DFT results

| Formula | Space group | expt. | Method | Longitudinal speed of sound [km/s] | Transverse speed of sound [km/s] | Debye temperature [K] |
|---|---|---|---|---|---|---|
| Tl | No. 194 | longitudinal speed of sound 1630 m/s, or 1.63 km/s (293 K), transverse speed of sound 480 m/s, or 0.48 km/s, Debye temperature 78.5 K (compiled low-temperature limit) | r2SCAN+rVV10 | 1.98 | 0.759 | 81.3 |
| Sr | No. 225 | longitudinal speed of sound 2780 m/s (293 K), transverse speed of sound 1520 m/s, Debye temperature 147 K (low temperature) | AM05 | 2.77 | 1.59 | 130 |
| InPd | No. 221 | - | r2SCAN+rVV10 | 4.24 | 1.88 | 239 |
| B6P | No. 166 | Debye temperature 1160 K (boron carbide type, from elastic constants, sound velocities) | r2SCAN+rVV10 | 13.5 | 8.82 | 1399 |